Calculated properties

Tl2Ge(BO3)2 [R-3, no. 148]; r2SCAN+rVV10; B_0: 36 GPa
rutile chromium(IV) oxide; r²SCAN; B_0: 255 GPa [measured: bulk modulus = 235 GPa (powder, high-pressure X-ray diffraction)]
CaMgAu [Pnma]; GGA-PBE; B_0: 49 GPa
ScAu2 [I4/mmm, no. 139]; PET-OMAD-S (machine-learned potential); B_0: 129 GPa
AgNi2Sn [Fm-3m, no. 225]; vdW-DF-cx; B_0: 150 GPa
Hf2IrB2 [P4/mbm]; r²SCAN; B_0: 245 GPa
fcc gold; GGA-PBEsol; B_0: 174 GPa [measured: bulk modulus = 171.7 GPa (298 K, adiabatic, from single-crystal constants)]
Tl2CdSnTe4 [I-42m, no. 121]; r²SCAN; B_0: 23 GPa
SnPb3Te4 [Pm-3m, no. 221]; MACE-MPA-0 (machine-learned potential); B_0: 38 GPa
TiHfCN [P4/mmm, no. 123]; GGA-PBEsol; B_0: 277 GPa
rock-salt rubidium bromide [Fm-3m, no. 225]; GGA-PBE; B_0: 12 GPa [measured: bulk modulus = 13.8 GPa]
LuNi2 Laves phase [Fd-3m]; GGA-PBEsol; B_0: 145 GPa